DFT results

Cl6 Tl2 W1 in No. 128 by r2SCAN+U+rVV10 → average volume per atom 26.2 Å^3/atom
β-cristobalite SiO2 in I-42d by PET-MAD-S 1.6 (machine-learned potential) → average volume per atom 15.0 Å^3/atom [experimental value: SiO2 (P3121): volume = 12.62 Å³/atom (diffraction)]
Cd2PbS3 in I-4m2 by PBEsol → average volume per atom 27.8 Å^3/atom
Ba1 Be2 O8 P2 in No. 15 by r2SCAN → average volume per atom 13.1 Å^3/atom
FeAl3Si2 in I-42m by r2SCAN → average volume per atom 14.3 Å^3/atom
AlB2-type ZrB2 in P6/mmm, -2.4% biaxial strain in the (11-20) plane by PET-OMat-S (machine-learned potential) → average volume per atom 9.9 Å^3/atom [experimental value: unstrained ZrB2 (P6/mmm): volume = 10.18 Å³/atom (diffraction)]
rubidium tetrachloromanganate(II) (Rb2MnCl4) in No. 139 by r2SCAN+rVV10 → average volume per atom 28.5 Å^3/atom [experimental value: volume = 29.40 Å³/atom (diffraction)]
ZrCu2Zn in Fm-3m by PBE → average volume per atom 15.0 Å^3/atom [experimental value: volume = 14.75 Å³/atom (diffraction)]
zinc-blende ZnS in F-43m by PBEsol → average volume per atom 19.2 Å^3/atom [experimental value: volume = 19.09 Å³/atom (diffraction)]
vacancy-ordered double perovskite cesium hexachlorostannate, +1% biaxial strain parallel to (001) by PBEsol → average volume per atom 31.1 Å^3/atom [experimental value: unstrained Cs2SnCl6 (Fm-3m): volume = 30.78 Å³/atom (diffraction)]
V2WReB4 in Imm2 by PBE → average volume per atom 9.7 Å^3/atom
Ag1 Au1 S1 in No. 11 by r2SCAN+D4 → average volume per atom 22.1 Å^3/atom
zirconium triselenide (ZrSe3) in No. 11 by r2SCAN+D3(BJ) → average volume per atom 24.0 Å^3/atom [experimental value: volume = 23.89 Å³/atom (diffraction)]
ZrMnFeRh5 in P4/mmm by r2SCAN → average volume per atom 14.3 Å^3/atom
Lu2NiSn6 in Cmmm, no spin by r2SCAN → average volume per atom 23.3 Å^3/atom [experimental value: Lu2NiSn6 (Cmmm): volume = 23.24 Å³/atom (diffraction)]
Mg5 Pb2 Se7 in No. 166 by r2SCAN+rVV10 → average volume per atom 22.7 Å^3/atom
Cs3 I4 K1 in No. 221 by PET-OMAD-S (machine-learned potential) → average volume per atom 53.1 Å^3/atom
boron oxide (B2O3) in No. 5 by r2SCAN+rVV10 → average volume per atom 13.6 Å^3/atom [experimental value: B2O3 (P3121): volume = 9.05 Å³/atom (diffraction)]
NaLa(SO4)2·H2O in P3121 by r2SCAN → average volume per atom 12.5 Å^3/atom [experimental value: volume = 12.41 Å³/atom (296 K, diffraction)]
B2 CoGa by PBEsol → average volume per atom 11.5 Å^3/atom [experimental value: volume = 11.92 Å³/atom (diffraction)]
NaPd2H2 in I4/mmm by r2SCAN → average volume per atom 10.9 Å^3/atom
wurtzite cadmium sulfide by AM05 → average volume per atom 25.1 Å^3/atom [experimental value: volume = 25.12 Å³/atom (diffraction)]
B1 Ga1 P2 in No. 115 by AM05 → average volume per atom 15.5 Å^3/atom
aluminum diboride (AlB2) in No. 191 by AM05 → average volume per atom 8.4 Å^3/atom
LiAgIn2Te4 in I-4 by PET-OMAD-S (machine-learned potential) → average volume per atom 32.7 Å^3/atom
Ac2 Ge1 I2 in No. 166 by r2SCAN+D4 → average volume per atom 41.2 Å^3/atom
WVSb2 in P-6m2 by rSCAN → average volume per atom 19.4 Å^3/atom
Ca2 Cu1 Pt4 Sn1 in No. 139, non-spin-polarized by r2SCAN → average volume per atom 17.6 Å^3/atom
diamond-cubic Ge in Fd-3m, at 6 GPa by GFN1-xTB (tight binding) → average volume per atom 22.7 Å^3/atom [experimental value: Ge (Fd-3m) at ambient pressure: volume = 22.64 Å³/atom (298 K, diffraction)]
Nb1 O6 Sc1 Sr2 in No. 225 by r2SCANh → average volume per atom 13.2 Å^3/atom
F5 Li1 Tl4 in No. 87 by r2SCAN → average volume per atom 18.2 Å^3/atom
KLiBr2 in P4/mmm by r2SCAN → average volume per atom 29.9 Å^3/atom